Compound, Space group, Case, Functional, Remark, Calculated electronic band gap [eV], experiment
tetragonal Nb7Cu, No. 123, -, HSE06, -, 0.00, -
cubic HgZrF6, No. 225, -, HSE06, -, 6.01, -
rhombohedral NiCo2PdTe6, No. 146, -, HSE06, -, 0.00, -
cubic Ti6AgIn, No. 200, at 1.5 GPa, TM, -, 0.00, -
ZrTi2Ni9, R-3m, "(0001) surface, 12.5 Å film", HSE12s, -, 0.00, -
monoclinic nickel tungstate (NiWO4), No. 13, -, TPSS, not the ground state, 0.91, "optical gap = 3.0 eV (from a Tauc plot that assumes an indirect gap, at room temperature, by optical absorption, on a platelet of compacted powder)"
monoclinic C6H10S2, No. 14, "(001) biaxial strain, ε = -1.5%", r²SCAN+rVV10, -, 3.54, -
orthorhombic SrSmCuS3, No. 62, -, HSE06, 4f levels left out, 2.15, -